Q: What does HSE give for orthorhombic perovskite TbFeO₃ (remark: 4f levels left out)?
A: The calculated direct gap Eg^dir is 3.64 eV.

Q: What does r²SCAN give for KOs(PO₄)₂ (R-3)?
A: The Curie–Weiss temperature is -123 K.

Task: estimate the r²SCAN+rVV10 result for Ba₂RhH₂ (I4/mmm).
Answer: crystal density 5.13 g cm⁻³, decomposition energy ΔEd (compound minus competing phases) 51 meV atom⁻¹, E_coh 3.46 eV/atom and DOS at EF 0.36 per eV per atom

Task: estimate the r²SCAN+rVV10 result for YNbPd₂Se₅ (Amm2).
Answer: mean atomic volume 22.3 Å3/atom

Q: What does r²SCAN give for a gallium substitutional on zinc (Ga(Zn)) (site 3 of 3) in Ba₂PdZn₄Ge₃ (C222) (site fraction 1/12)?
A: The D(E) averaged from about 0.4 eV below to about 0.4 eV above EF is 0.275 states/eV per atom.

Q: What does r²SCAN give for MnCoIrSn (F-43m)?
A: The imaginary part of the dielectric constant due to interband transitions at 3 eV is 15 and the imaginary part of the dielectric constant due to interband transitions at 5 eV is 10.

Q: What does r²SCAN give for Na₂NiN (P-3m1)?
A: The crystal density is 3.20 g cm⁻³, the decomposition energy ΔEd (compound minus competing phases) is 19 meV atom⁻¹, the E_coh is 3.06 eV/atom and the DOS at EF is 0.26 per eV per atom.

Task: estimate the GGA-PBEsol result for a neutral oxygen vacancy (Vac(O)) (site 3 of 5) in V₂O₅ (Cc) (in the vanadium-rich limit, using a cell of 28 atoms).
Answer: defect formation enthalpy ΔHf 0.24 eV

Task: estimate the r²SCAN result for HoBi₂O₄Cl (P4/mmm).
Answer: highest longitudinal-optic (LO) polar mode frequency 555 cm-1

Task: estimate the r²SCAN result for HfRhGa (11-20) (P-62m) (top layer a half-occupied layer of Ga, then 2 Hf).
Answer: work function Φ 3.74 eV

Q: What does r²SCAN+rVV10 give for LiSrBi (Pnma)?
A: The vibrational Helmholtz free energy at 50 K is 27 meV atom⁻¹, the vibrational Helmholtz free energy at 100 K is 21 meV atom⁻¹, the vibrational Helmholtz free energy at 200 K is -4 meV atom⁻¹, the vibrational Helmholtz free energy at 298 K is -40 meV atom⁻¹, the vibrational Helmholtz free energy at 600 K is -192 meV atom⁻¹ and the vibrational Helmholtz free energy at 1000 K is -454 meV atom⁻¹.

Q: What does r²SCAN give for YAg3S3 (R-3)?
A: The bulk modulus B0 is 72 GPa.

Q: What does r²SCAN+D4 give for Ag₃ZnIn₈ (111) (Pm-3m) (7.5 Å slab)?
A: The work function Φ is 4.05 eV.

Q: What does HSEsol give for a sheet of In2GaTeSe2?
A: The calculated largest energy gap near the Fermi level is 2.101 eV and the calculated occupied-unoccupied gap is 2.101 eV.

Q: What does dielectric-dependent PBE0 give for amorphous Dy0.9Al0.1O1.09N0.27 on Si (remark: a learned potential made the glass; this method failed its lab check; 4f levels left out)?
A: The calculated insulator band gap is 3.889 eV.

Q: What does HSE give for antisite barium on the bismuth sublattice (Ba(Bi)) in BaBi₂O₄ (C2/m) (lattice site 4i, frac. coords [0.1, 0, 0.81])?
A: The (1+/0) thermodynamic transition level above the valence band edge is 1.10 eV, the (1+/0) thermodynamic transition level below the conduction band edge is 2.62 eV, the (0/1-) thermodynamic transition level above the valence band edge is 1.17 eV and the (0/1-) thermodynamic transition level below the conduction band edge is 2.55 eV.

Q: What does r²SCAN give for NiIr₂Ge₃ (R-3c)?
A: The imaginary part of the dielectric constant due to interband transitions at 3 eV is 9.4 and the imaginary part of the dielectric constant due to interband transitions at 5 eV is 13.

Q: What does r²SCAN give for BaC4O4 (I4/mcm)?
A: The mean atomic volume is 14.0 Å3/atom.
Experiment gives BaC4O4 (I4/mcm) a volume of 13.94 Å³/atom (diffraction).

Q: What does AM05 give for AuCu (Pm-3m) (+1.2% (001) biaxial strain)?
A: The mean atomic volume is 14.3 Å3/atom.
Experiment gives unstrained AuCu (P4/mmm) a volume of 14.39 Å³/atom (diffraction).

Q: What does r²SCAN+rVV10 give for NaTlGaI3 (P21/m)?
A: The dNN(Ga–Ga) is 2.76 Å, the first-neighbor distance r(Ga–I) is 2.78 Å, the first-neighbor distance r(Na–I) is 3.10 Å and the first-neighbor distance r(Tl–I) is 3.38 Å.

Task: estimate the r²SCAN result for a neutral aluminum vacancy (V(Al)) in NbCo₉Al₂ (P4/mmm) (periodic cell with 48 atoms).
Answer: D(E) averaged from about 0.4 eV below to about 0.4 eV above EF 0.805 states/eV per atom, spin polarization around the Fermi energy -70.60 %, net spin magnetisation per cell 43.61 μ_B and largest atomic spin magnetic moment 1.807 μ_B

Q: What does r²SCAN+rVV10 give for C₁₄H₁₀Cl₃NO₄ (C2)?
A: The effective hole mass parallel to a is 2.8 m₀ and the b-axis hole mass mh,b is 6.8 m₀.

Task: estimate the r²SCAN with HSE06 band edges result for the 6H-SiC(000-1)/ErPt₂ interface (remark: this method failed its lab check; 4f levels left out).
Answer: Schottky barrier height for electrons 0.40 eV and Schottky barrier height for holes 2.51 eV

Task: estimate the r²SCAN result for Sr₂CuZnGa₂ (Ibam).
Answer: C_abs/V of a small sphere in water (400–700 nm) 23 μm²/μm³ and C_abs/V of a small sphere in water (700–1350 nm) 6.4 μm²/μm³